Tables give the ionization potential of aluminum as 578 kJ/mol.

The ionization potential of silicon is 787 kJ/mol.

The ionization potential of the phosphorus atom is 1012 kJ/mol.

The ionization potential of sulfur is 1000 kJ/mol.